Calculated properties

LiFeSi2O6 in P2_1, #4; r²SCAN+U; volume 19.6 Å³ per atom; vs observed: LiFeSi2O6 (C2/c): volume 10.42 Å³/atom (diffraction)
RbLaV2O7 in Amm2, #38; r2SCAN; volume 13.4 Å³ per atom
ZrVW in Imma, #74; PBE; formation energy -0.09 eV per atom
RbIr2Ge2 in I4/mmm, #139; r2SCAN; density 9.02 g/cm³; cohesive energy 4.87 eV/atom; states at Fermi level 0.39 per eV per atom